r²SCAN run on CaLaSn₂ [Amm2] finished: calculated E_g = 0.00 eV
r²SCAN run on Sr₅Ta₄O₁₅ [P3̄c1] finished: calculated E_g = 3.94 eV [experiment: Sr5Ta4O15 (P-3m1): band gap = 4.75 eV (powder)]
r²SCAN run on FePd₆Bi [P4/mmm] finished: calculated E_g = 0.00 eV
HSE run on Ba₂ScNbO₆ [Amm2], -4.5% (010) biaxial strain, out-of-plane dimension fixed finished: calculated E_g = 2.05 eV
GGA-PBEsol run on tetragonal GeO₂, [001]–[100] shear strain: +4.5% finished: calculated E_g = 1.56 eV [experiment: unstrained GeO2 (rutile, P42/mnm): band gap = 4.68 eV (10 K, optical absorption)]
HSE run on TlMn3(CO3)4 [R32] finished: calculated E_g = 0.73 eV
GGA-PBEsol run on MgHgCdS₃ [P3m1], with the lattice vectors of MgHgZnS₃ finished: calculated E_g = 0.85 eV
HSE06+D3(BJ) run on orthorhombic CuGeO3 [Pmma] (remark: not the ground state) finished: calculated E_g = 3.42 eV [experiment: band gap = 3.5 eV (orthorhombic chain germanate, optical absorption)]